First-principles data

| compound | space group | case | functional | remark | result | experiment |
|---|---|---|---|---|---|---|
| Nb2CSb2 | R-3m | - | r2SCAN+rVV10 | - | DOS at the Fermi level (SOC included) 0.45 per eV per atom | - |
| SrFeN2 (strontium iron nitride) | P2_1 | - | r2SCANh | - | calculated band gap 0.55 eV | - |
| Ba4As2S | Fd-3m | - | r2SCAN+rVV10 | - | Bader partial charge averaged over Ba sites 1.33 e; Bader partial charge averaged over As sites -1.89 e; Bader partial charge averaged over S sites -1.54 e | - |
| Te | Pnnm | - | r2SCAN+rVV10 | - | ρλ along the worst axis 139 ×10⁻¹⁶ Ω m² | - |
| Cs2AuF6 (cesium gold fluoride) | C2/m | - | DFT-HSE06 | - | calculated band gap 2.61 eV | - |
| LaTmO3 | Pnma | (001) surface, ending in 2 O over O, from the bulk band edges | DFT-HSE06 | 4f levels left out | E_vac − E_CBM -0.13 eV | - |
| CaMn2P2 | P-3m1 | - | DFT-r2SCAN | - | site magnetic moment (max.) 3.84 Bohr magnetons; saturation magnetization 0.00 T; magnetic energy difference ΔE = E_other − E_FM (lowest-energy other order) -407 meV per magnetic atom | ordered moment = 4.2 μB (single crystal, for Mn, 6 K, single-crystal neutron diffraction) |
| TlInHfF6 (thallium indium hafnium fluoride) | P4_2nm | - | DFT-r2SCAN | - | energy above the ground-state hull 61 meV per atom; cohesive energy per atom 4.88 eV atom⁻¹; calculated density 5.42 g cm⁻³; formation enthalpy with spin-orbit coupling -3.064 eV atom⁻¹ | - |
| Sn3Pb3S2Se4 | P-3m1 | [1-100] axis strained uniaxially by +1.5% | DFT-r2SCAN | without LO-TO splitting | top zone-centre optical mode 226 cm⁻¹ | - |
| In2Te5 (indium telluride) | Cmc2_1 | - | HSE06+D3 | - | mean atomic volume 35.6 Å³ per atom | In2Te5 (C2/c): volume = 35.19 Å³/atom (diffraction) |
| Mo4CrSi3 (molybdenum chromium silicide) | I4/mcm | - | DFT-r2SCAN | - | ΔH_f -0.40 eV atom⁻¹ | - |
| Ta3P | P42/n | - | DFT-r2SCAN | - | interband contribution to ε_2 at 3 eV 18; interband contribution to ε_2 at 5 eV 12 | - |
| TaNi2(110) [I4/mmm]/LaRu2(100) [Fd-3m] junction | - | - | r2SCAN+rVV10 | - | work of separation per unit area 3.69 J m⁻²; closest atomic contact across the interface 2.31 Å; ΔΦ (film relative to the substrate) 1.16 eV | - |
| TaVC | Cm | - | HISS | - | mean atomic volume 12.1 Å³ per atom | - |
| SrPb2HgF8 (strontium lead mercury fluoride) | Pmmm | - | DFT-r2SCAN | - | energy above the ground-state hull 3 meV per atom; cohesive energy per atom 3.99 eV atom⁻¹; calculated density 7.31 g cm⁻³; formation enthalpy with spin-orbit coupling -2.672 eV atom⁻¹ | - |
| Rh2Al5 intermetallic | P6_3/mmc | - | DFT-r2SCAN | - | closest Rh–Al contact distance 2.44 Å | - |